First-principles data

Formula & Space group & System & Method & Remark & Result & measured \\
\hline
TiGeSi & C2/c & dilute P solute & DFT (r2SCAN) & it replaces Si & solution energy at the solubility limit 0.46 eV; volume change -1.4 Å³ per solute atom & - \\
yellow-phase CsSnI3 & - & - & optB86b-vdW & - & lattice parameter along the a axis 10.394 Å; lattice constant b 4.717 Å; c 17.657 Å & a = 10.35, b = 4.763, c = 17.684 Å (300 K, diffraction, on the paper's own axes) \\
Sr2NbO4 & I4/mmm & at 5 GPa & AM05 & - & density of electronic states g(E) within roughly 0.2 eV on either side of the Fermi level 0.392 states/eV per atom & - \\
ScHf2Rh5 & Pbam & - & DFT (r2SCAN) & - & lightness (L*) 77; a* coordinate in CIELAB color space 1; b* 5; CIELAB chroma 5 & - \\
W2MoGe6 & C222 & - & PET-OMAD-S (machine-learned potential) & - & isotropic shear modulus μ (Hill approximation) 109.1 GPa; modulus of elasticity (Hill average) 272.8 GPa; VRH Poisson's ratio 0.250; longitudinal wave velocity of the polycrystalline aggregate 5.414 km/s; polycrystalline shear wave velocity 3.124 km/s; Debye temperature ΘD from the average sound velocity 420.1 K & - \\
MgCd2Se2S & Cmc21 & F_Se & r2SCAN+rVV10 with HSE06 band edges & further charges may be stable & transition level ε(+1/-1) measured from the VBM 1.95 eV; transition level ε(+1/-1) measured down from the CBM 0.51 eV & - \\
La2CoGeO6 & R-3 & - & r2SCAN+U & - & number of 4s electrons per germanium atom in filled states 0.6; VBM-referenced center of mass of the occupied Ge 4s partial DOS -8.05 eV; number of 4p electrons per germanium atom in filled states 0.9; VBM-referenced center of mass of the occupied Ge 4p partial DOS -5.16 eV; number of 2p electrons per oxygen atom in filled states 4.9; VBM-referenced center of mass of the occupied O 2p partial DOS -2.85 eV & - \\
Bi(BF4)3 & P63/m & - & DFT (r2SCAN) & - & centroid of the Bi-projected phonon DOS 97 cm⁻¹; centroid of the B-projected phonon DOS 884 cm⁻¹; centroid of the F-projected phonon DOS 348 cm⁻¹ & - \\